{"formula": "HfZrCoRh", "sg": "F-43m", "xc": "r²SCAN", "formation energy relative to the convex hull [meV per atom]": 70, "crystal binding energy relative to isolated atoms [eV/atom]": 6.13, "DOS at the Fermi level [per eV per atom]": 0.66, "bare Sommerfeld coefficient [mJ/(mol K²)]": 6.24, "crystallographic density D_x [g cm⁻³]": 10.56, "ΔE_f with SOC [eV/atom]": -0.582}
{"formula": "Ca₃Ni₂", "sg": "Cmmm", "xc": "r²SCAN", "formation energy relative to the convex hull [meV per atom]": 54, "crystal binding energy relative to isolated atoms [eV/atom]": 3.16, "DOS at the Fermi level [per eV per atom]": 0.61, "bare Sommerfeld coefficient [mJ/(mol K²)]": 7.15, "crystallographic density D_x [g cm⁻³]": 3.09}
{"formula": "CsY₂F₇", "sg": "Cmmm", "xc": "r2SCAN, harmonic", "high-to-low edge ratio of the lowest-lying vibrational band gap at the r2SCAN level (1 if no gap opens)": 1.02, "vibrational zero-point energy at the r²SCAN level [meV per atom]": 41.8, "S_vib(298 K, r2SCAN) [J/(mol K)]": 305}
{"formula": "MnCoSi₂", "sg": "P4/mmm", "xc": "r²SCAN", "formation energy relative to the convex hull [meV per atom]": 99, "crystal binding energy relative to isolated atoms [eV/atom]": 4.64, "DOS at the Fermi level [per eV per atom]": 0.15, "bare Sommerfeld coefficient [mJ/(mol K²)]": 1.44, "crystallographic density D_x [g cm⁻³]": 6.82}
{"formula": "Au₃InAl", "sg": "P2₁/m", "xc": "r²SCAN", "formation energy relative to the convex hull [meV per atom]": 48, "crystal binding energy relative to isolated atoms [eV/atom]": 3.51, "DOS at the Fermi level [per eV per atom]": 0.26, "bare Sommerfeld coefficient [mJ/(mol K²)]": 3.05, "crystallographic density D_x [g cm⁻³]": 12.8, "ΔE_f with SOC [eV/atom]": -0.269}
{"formula": "Fe₃B", "sg": "I-42m", "xc": "PBEsol+DMFT", "electronic specific-heat coefficient γ [mJ/(mol K²)]": 43.08}
{"formula": "B₆O", "sg": "R-3m", "xc": "r2SCAN, quasi-harmonic to first order, at constant pressure, with the electrons' part, if any", "C_p(300 K) from r2SCAN [J/(mol K)]": 72.1, "observed": "B0.857143O0.142857 (alloy, R-3m): heat capacity = 10.24 J/(mol K) (298.15 K, calorimetric data of Tsagareishvili et al.)"}
{"formula": "NdS₂", "sg": "P4/nmm", "xc": "r²SCAN", "formation energy relative to the convex hull [meV per atom]": 94, "DOS at the Fermi level [per eV per atom]": 0.15, "bare Sommerfeld coefficient [mJ/(mol K²)]": 1.08, "crystallographic density D_x [g cm⁻³]": 5.33, "observed": "NdS2 (tetragonal): density = 5.34 g/cm³"}